Simulation summary

In experiments on RbNbO3 (Amm2), the static permittivity is 76 (powder, 200 K, dielectric measurement). When rubidium niobate (P4mm) is calculated with r²SCAN, the static dielectric constant is 29.8.
When CaNi$_{2}$Sn$_{2}$ (C2/m) is calculated with r²SCAN, the unscreened plasma energy of free electrons is 4.63 eV, the least unscreened plasma energy over polarisations is 4.20 eV, the lowest plasmon is 13.16 eV, the plasmonic quality −ε1/ε2 at 633 nm is 0.53, the sunlight absorbed by an opaque piece is 40 % and the daylight through a 10 nm film is 45 %.
When Au3Zn2Al (Cmmm) is calculated with PBEsol, the lowest optical phonon at the zone centre (negative if imaginary) is 37.96 cm⁻¹.
We ran r²SCAN on BiScZr$_{2}$ (Cmcm) and found that its density is 7.43 g/cm³, its energy above competing phases is -25 meV/atom, its cohesive energy is 4.88 eV/atom and its states at Fermi level is 0.92 per eV per atom.
When Ag$_{3}$Al$_{2}$Ga (Pmmn) is calculated with r²SCAN, the states at the Fermi level per eV per atom of its element (Ag 4d) is 0.050, the states at the Fermi level per eV per atom of its element (Ga 4s) is 0.11, the states at the Fermi level per eV per atom of its element (Ga 4p) is 0.27 and the states at the Fermi level per eV per atom of its element (Al 3p) is 0.26.
We ran HSE06 with spin–orbit coupling on an AlGaN (Al fraction 0.75)/AlGaN (Al fraction 0.1875) heterostructure on GaN(0001) and found that its electron barrier from the first layer into the second is -0.693 eV, its theoretical first layer's gap is 4.544 eV and its theoretical second layer's gap is 3.572 eV.
When C$_{2}$HfTa (R$\bar{3}$m) is calculated with r²SCAN, the field gradient Vzz (Hf) is 2.83 ×10²¹ V/m², the field gradient's asymmetry (Hf) is 0.00, the quadrupole coupling size (Hf) is 230 MHz, the highest NQR line (Hf) is 49.4 MHz, the field gradient Vzz (Ta) is -5.03 ×10²¹ V/m² and the field gradient's asymmetry (Ta) is 0.00.
When Au(110) on La$_{2}$TiO$_{5}$(100) is calculated with r2SCAN+rVV10, the shortest distance across is 2.20 Å and the interface dipole is 1.28 eV.
When As$_{3}$Pd$_{4}$Sr (P4/mmm) is calculated with r²SCAN, the mean Bader charge (Sr) is 1.42 e, the mean Bader charge (Pd) is -0.18 e and the mean Bader charge (As) is -0.24 e.
When AuGeTm (P6$_{3}$mc) is calculated with r²SCAN, the colour CIELAB (L*) is 80, the colour CIELAB (a*) is -2, the colour CIELAB (b*) is -4 and the colour CIELAB (C*) is 4.
We ran r²SCAN on Dy$_{6}$GaNi$_{2}$ (Immm) and found that its formation energy is -0.39 eV per atom.
We ran r2SCAN with spin–orbit coupling on As$_{4}$CdIn$_{2}$Si (I$\bar{4}$2m) (remark: The undoped crystal's own electrons and holes change the coefficient by 10 μV/K or more up to 10¹⁹ per cm³ at 900 K, and the second set's often at heavier doping and lower temperature too. Those values hang on the gap, and on giving electrons and holes the same relaxation time. r2SCAN usually makes a gap too narrow. HSE06 gives these bands a gap of 0.94 eV) and found that its undoped Seebeck coefficient with scattering by density of states (600 K) is -472 μV/K and its undoped Seebeck coefficient with scattering by density of states (900 K) is -295 μV/K.
When Ba$_{2}$S$_{6}$UY (P2$_{1}$/c) is calculated with r2SCAN+rVV10 shifted to the HSE06 gap, the theoretical onset above band gap is 0.55 eV, the onset of direct absorption at 10 per μm is 3.30 eV, the direct absorption at 589 nm is 0.00 per μm and the efficiency of an ideal solar cell 0.5 μm thick by direct absorption is 3.0 %.
When AuCu$_{2}$RbS$_{2}$ (C2/m) is calculated with r2SCAN+rVV10 shifted to the HSE06 gap, the refractive index at 589 nm (nearly perpendicular to the ab plane) is 2.24, the refractive index at 589 nm (along b) is 2.66 and the refractive index at 589 nm (at 7° from a) is 2.88.
We ran r2SCAN+rVV10 on CeAg₃Br₂Cl₆ (C2/m) and found that its states at the Fermi level per eV per atom of its element (Ag 4d) is 0.80, its states at the Fermi level per eV per atom of its element (Ce 5d) is 0.076, its states at the Fermi level per eV per atom of its element (Ce 4f) is 0.45, its states at the Fermi level per eV per atom of its element (Br 4p) is 1.29 and its states at the Fermi level per eV per atom of its element (Cl 3p) is 0.20.
We ran HISS on silicon monoselenide (Cmc2$_{1}$) and found that its theoretical smallest direct gap is 1.393 eV and its hole mass (harmonic mean over directions) is 0.719 m_e.